Calculated properties

1. Sr2Cu2TiSe5 in C2/m: SevenNet-l3i5 (machine-learned potential) cell volume per atom 23.6 Å^3/atom
2. B5P2AsSb2 in R3m, R3m order with 25% unlike pairs: HSE cell volume per atom 14.4 Å^3/atom
3. ZnMoNbTi in P4mm, No. 99: PET-OMat-S (machine-learned potential) cell volume per atom 16.3 Å^3/atom
4. Zn4Pb3SiAs8 in C2: GGA-PBEsol cell volume per atom 25.0 Å^3/atom
5. creedite (Ca<sub>3</sub>Al<sub>2</sub>(SO<sub>4</sub>)(OH)<sub>2</sub>F<sub>8</sub>·2H<sub>2</sub>O): r²SCAN cell volume per atom 10.6 Å^3/atom; vs measured: volume 10.66 Å³/atom (diffraction)
6. Ga<sub>3</sub>Ti<sub>2</sub>Zr<sub>4</sub>N<sub>3</sub> in C2/c, No. 15: r²SCAN cell volume per atom 14.9 Å^3/atom
7. NiFr<sub>2</sub>I<sub>4</sub> in P2<sub>1</sub>/m, No. 11: r2SCAN+U+rVV10 cell volume per atom 46.0 Å^3/atom
8. Au2MnSn in P4/mmm: r²SCAN cell volume per atom 18.9 Å^3/atom
9. Ag<sub>2</sub>CaBaTe<sub>2</sub>F<sub>2</sub> in P4mm, No. 99, under 2 GPa: GGA-PBEsol cell volume per atom 21.3 Å^3/atom
10. AlCu<sub>5</sub>P in P4/mmm, No. 123: r²SCAN cell volume per atom 12.7 Å^3/atom
11. SrMg2O3 in Cmc21: r²SCAN cell volume per atom 14.3 Å^3/atom
12. YInSc<sub>2</sub>N<sub>4</sub> in Cmmm, No. 65: PET-OMat-S (machine-learned potential) cell volume per atom 12.7 Å^3/atom